| Formula | Space group | System | experiment | Method | Remark | Result |
|---|---|---|---|---|---|---|
| monoclinic SrZnF5 | C2/c | - | - | r²SCAN | has imaginary modes | most imaginary phonon frequency -26 cm-1 |
| cubic Sc4CO3 | Pm-3m | - | - | r²SCAN | metallic, and in good metals electrons carry most of the heat | bulk over shear modulus 1.35; longitudinal sound speed 9.26 km/s; transverse sound speed 5.66 km/s; mean sound speed 6.25 km/s; Debye temperature 827 K; minimum lattice thermal conductivity 2.3 W/(m K) |
| Ge10.8Ti10.8Ta10.1O68.4 glass | - | - | - | r²SCAN | a learned potential made the glass | static dielectric constant 14.180 |
| triclinic C7H3ClN2O2 | P-1 | pressurized to 3 GPa | - | DD-PBE0 | - | calculated smallest direct gap 4.715 eV |
| wurtzite boron arsenide | - | start: r²SCAN | BAs (cubic (zinc blende), F-43m): band gap 1.82 eV (single crystal, 300 K, UV-visible absorption) | GW (G0W0@r2SCAN) | - | calculated band gap 1.99 eV |
| orthorhombic Ba3Mg4In4 | Immm | - | - | r²SCAN | - | log moment slope with log volume 0.14; hydrostatic bulk modulus 31.1 GPa |
| TiO2-Nb2O5-La2O3 glass (molar ratio 69.3:24.2:6.5) | - | - | - | r2SCAN+rVV10 | a learned potential made the glass; this method failed its lab check; its conductivities tend to be low | Allen-Feldman thermal conductivity (100 K) 0.431 W/(m K); Allen-Feldman thermal conductivity (150 K) 0.609 W/(m K); Allen-Feldman thermal conductivity (200 K) 0.740 W/(m K); Allen-Feldman thermal conductivity (250 K) 0.835 W/(m K); Allen-Feldman thermal conductivity (400 K) 0.994 W/(m K); Allen-Feldman thermal conductivity (500 K) 1.05 W/(m K) |
| monoclinic Si2STe2Se | Cm | - | - | DFT-LDA | - | volume 29.1 Å³ per atom |
| CrB-type yttrium monosilicide | Cmcm | - | - | r2SCAN, from the Fermi surface | - | mean plasma frequency 3.80 eV |
| VFe5 | P4/mmm | - | - | r²SCAN | - | wavelength (dip in reflectance) 500 nm; reflectance (dip in reflectance) 51 % |
| rhombohedral GaPO4 (gallium phosphate) | R-3 | - | - | r2SCAN + spin-orbit coupling | - | valence spin splitting 0.00 meV; valence spin splitting coefficient α 0.00 eV Å; conduction spin splitting 0.00 meV; conduction spin splitting coefficient α 0.00 eV Å |
| monoclinic CrPSeS3 | C2/m | - | - | HSE | - | calculated band gap 2.32 eV |
| tetragonal CaLa2CBi | P4/mmm | B atom occupying a C lattice site, x_B = 16.7% | - | GGA-PBEsol | - | density of states within about 0.4 eV of the Fermi level 0.590 states/eV per atom |
| orthorhombic Ni2Pd4P3 | Amm2 | - | - | r²SCAN | - | width of hyperbolic range 0.00 eV; mean interband ε2 from 800 to 2500 nm 26 |
| Si3N4 | P63/m | La migration by the interstitial mechanism, β-phase, charge +3 | - | HSE | - | migration barrier (along [0 0 1]) 0.31 eV |
| Ca2SnO2Se2 | C2/m | - | - | r²SCAN | - | nearest neighbours (Sn–O) 2.01 Å; nearest neighbours (Ca–O) 2.28 Å; nearest neighbours (Sn–Se) 2.73 Å |